Values from experiment

When Mg2Si (Fm-3m, 12 atoms per cell, diffraction) is measured, the cell volume is 256 Å³.